1. monoclinic Ca2NpO5 (C2/c): r2SCAN mean atomic volume 15 Å³ per atom
2. NaCl-type HgTe: LDA mean atomic volume 26 Å³ per atom; vs experimental value: HgTe (F-43m): volume 33.85 Å³/atom (diffraction)
3. cubic ZrTa3C4 (Pm-3m): r2SCAN mean atomic volume 12 Å³ per atom
4. rhombohedral AlBP2 (R3m), under uniaxial strain of +1% in the [0001] direction: PET-OMat-S (machine-learned potential) mean atomic volume 16 Å³ per atom
5. hexagonal K5V3Br12 (P-62m): r2SCAN+U+rVV10 mean atomic volume 30 Å³ per atom
6. Cd2B2O5 (P-1): r2SCAN mean atomic volume 12 Å³ per atom; vs experimental value: volume 11.68 Å³/atom (293 K, diffraction)
7. trigonal PbMgSnSe3 (P3m1): PBEsol mean atomic volume 25 Å³ per atom
8. HfAl2 (I41/amd): r2SCAN mean atomic volume 17 Å³ per atom
9. tetragonal Ba2Pd4CuSn3 (P-4m2): r2SCAN mean atomic volume 24 Å³ per atom
10. orthorhombic BAlPSb (Pmm2): r2SCAN mean atomic volume 19 Å³ per atom
11. orthorhombic CuZn2GaO4 (Pmn21): r2SCAN mean atomic volume 12 Å³ per atom
12. D019 Ti3Al, under biaxial strain of +2.4% in the (10-10) plane: HISS mean atomic volume 17 Å³ per atom; vs experimental value: unstrained Ti3Al (P63/mmc): volume 16.72 Å³/atom (300 K, diffraction)
13. D022 VAl3 (I4/mmm), under uniaxial strain of +1.6% in the [100] direction: HSE06 mean atomic volume 14 Å³ per atom
14. MgZnS2 (P-4m2), -0.75% biaxial strain in the (001) plane: PBEsol mean atomic volume 21 Å³ per atom
15. cubic Ti2VAl (Fm-3m): r2SCAN mean atomic volume 16 Å³ per atom
16. C4H3CuI2N2 (P21/c): r2SCAN+rVV10 mean atomic volume 16 Å³ per atom; vs experimental value: volume 16.12 Å³/atom (293 K, diffraction)
17. tetragonal Na3Hg2In3Te8 (P-4), P = 1.5 GPa: MACE-MPA-0 (machine-learned potential) mean atomic volume 36 Å³ per atom
18. SrMn3(PO4)3 (Imma): r2SCAN+U mean atomic volume 13 Å³ per atom; vs experimental value: volume 12.40 Å³/atom (296 K, diffraction)
19. monoclinic Li3FeAl2O6 (C2/m): HSE06 mean atomic volume 8 Å³ per atom
20. Si4C3Ge (I-42m), -0.8% uniaxial strain along [001]: PET-OMAD-S (machine-learned potential) mean atomic volume 12 Å³ per atom
21. filled skutterudite CeOs4P12: r2SCAN mean atomic volume 16 Å³ per atom
22. tetragonal BaSrZr2O6 (P4/mmm): r2SCAN mean atomic volume 15 Å³ per atom
23. hexagonal Fr3Fe2Cl9 (P63/mmc): r2SCAN+U+rVV10 mean atomic volume 30 Å³ per atom
24. cubic Na3TeF (Pm-3m), under biaxial strain of -2.4% in the (001) plane: HSE06 mean atomic volume 20 Å³ per atom